* C10H4F3NO2S (#14): rVV10 average volume per atom 10.9 Å³/atom [experimental value: volume = 11.35 Å³/atom (120 K, diffraction)]
* SrSiO3 (Pm-3m), -1.6% uniaxial strain along [110]: LDA average volume per atom 9.5 Å³/atom [experimental value: unstrained SrSiO3 (C2/c): volume = 14.87 Å³/atom (293 K, diffraction)]
* Al4 Au3 Ga2 La3 (#8): r2SCAN average volume per atom 22.5 Å³/atom
* Mg2 Sn1 Y3 (#164): r2SCAN+SOC average volume per atom 26.7 Å³/atom
* Pt1 S6 Sn1 V1 (#8): r2SCAN+D3(BJ) average volume per atom 19.9 Å³/atom
* Al1 In1 Nb2 O8 (#3): OFR2 average volume per atom 11.0 Å³/atom
* O8 Pb6 Zr1 (#14): r2SCAN average volume per atom 19.7 Å³/atom
* B2 Ir5 Mn2 Zn1 (#127): r2SCAN average volume per atom 12.7 Å³/atom
* Ni1 Pd1 Zn2 (#225): r2SCAN average volume per atom 12.8 Å³/atom
* La3Mo14O30 (P1): r2SCAN+U average volume per atom 12.4 Å³/atom
* Al4SnSb (P4/mmm): MACE-MPA-0 (machine-learned potential) average volume per atom 23.1 Å³/atom
* Rb5RhSeO2 (P4/mmm): BEEF-vdW average volume per atom 34.5 Å³/atom